Calculated properties

Crystal & Space group & Case & experiment & Functional & Volume [Å³/atom] \\
\hline
rhombohedral Au1 Pd1 & R-3m, No. 166 & +1.5% biaxial strain in the (11-20) plane & - & DFT-PBEsol & 16.0 \\
MnN & I4/mmm & - & - & vdW-DF-cx & 8.7 \\
B19 MoRh & Pmma & - & - & BEEF-vdW & 14.9 \\
orthorhombic O6 Pd1 Pt2 Sr1 & Cmmm, No. 65 & +4.5% biaxial strain in the (100) plane & - & SevenNet-0 (machine-learned potential) & 13.5 \\
Sc2TiCoPd8 & P4/mmm & - & - & DFT-r2SCAN & 15.1 \\
trigonal Br2 Po1 Sr2 & P-3m1, No. 164 & - & - & r2SCAN+rVV10 & 35.8 \\
Ca$_{0.5}$La$_{0.5}$Ni$_{2}$Ge$_{2}$ & I4/mmm, No. 139 & random substitutional alloy & - & DFT-r2SCAN & 16.9 \\
monoclinic Bi2 O6 W1 & C2/m, No. 12 & -3% biaxial strain in the (100) plane & unstrained Bi2 O6 W1 (C2/m): volume 14.40 Å³/atom (diffraction) & DFT-PBEsol & 13.4 \\
cubic Be15 S16 Ti1 & I-43m, No. 217 & - & - & DFT-r2SCAN & 15.0 \\
monoclinic Ca3 Rh1 Sn3 & C2/m, No. 12 & - & - & DFT-r2SCAN & 26.8 \\
monoclinic Al1 Ni2 Pt6 & C2/m, No. 12 & - & - & PET-OMat-S (machine-learned potential) & 14.4 \\
Zn7S5Se2 & R-3m & at 4 GPa & - & MACE-MPA-0 (machine-learned potential) & 16.5 \\
rhombohedral Ag8 Cl6 Se1 & R-3, No. 148 & - & - & DFT-r2SCAN & 21.8 \\
orthorhombic Cd1 Cu2 S2 Se2 Sn1 & Amm2, No. 38 & - & - & PET-MAD-S 1.6 (machine-learned potential) & 22.8 \\
monoclinic Eu1 Na5 Nb1 P4 & Cc, No. 9 & - & - & DFT-r2SCAN & 24.6 \\
LaY2S4 & Cmcm & - & - & DFT-r2SCAN & 24.1 \\
scheelite GdVO$_{4}$ & - & - & GdVO4 (I41/amd): volume 13.86 Å³/atom (293 K, diffraction) & DFT-PBEsol & 12.0 \\
rhombohedral Al6 As5 Bi2 Ga1 & R3m, No. 160 & - & - & PET-MAD-S 1.6 (machine-learned potential) & 25.4 \\
ZnCd2STe2 & P3m1 & - & - & DFT (LDA) & 28.3 \\
monoclinic Ba1 O3 Pt1 & C2/m, No. 12 & - & - & r2SCAN-L & 15.5 \\
HoCu2Ge2 & I4/mmm & - & - & DFT-r2SCAN & 16.5 \\
triclinic As1 Hg2 I2 & P-1, No. 2 & at 8 GPa & - & r2SCAN+D3(BJ) & 26.8 \\
rhombohedral B2 O6 Sr1 Ti1 & R-3, No. 148 & - & - & DFT-r2SCAN & 11.3 \\
trigonal Hf4 S4 Se6 Sn1 & P3m1, No. 156 & +3% uniaxial strain along [1-100] & - & r2SCAN+rVV10 & 24.7 \\
monoclinic Ir1 Nd3 O7 & P2$_{1}$/c, No. 14 & - & volume 13.83 Å³/atom (diffraction) & DFT-r2SCAN & 14.0 \\
orthorhombic Si3 Sn1 & Imm2, No. 44 & -0.8% uniaxial strain along [001] & - & DFT-HSE06 & 23.2 \\
MgGaCl3 & R3c & - & - & DFT-r2SCAN & 23.9 \\
trigonal Ag1 Au3 In2 Sn3 & P3m1, No. 156 & - & - & DFT-PBEsol & 23.2 \\
orthorhombic H1 O3 Sb1 & Fdd2, No. 43 & - & - & DFT-r2SCAN & 14.0 \\
bcc Co & - & - & Co (Fm-3m): volume 11.17 Å³/atom (diffraction) & DFT-r2SCAN & 11.0 \\
cubic Ca1 O2 & Pa-3, No. 205 & - & - & SevenNet-0 (machine-learned potential) & 13.5 \\
orthorhombic F4 Pt1 & Cmce, No. 64 & - & F4 Pt1 (Fdd2): volume 12.71 Å³/atom (293 K, diffraction) & r2SCAN+rVV10 & 11.7 \\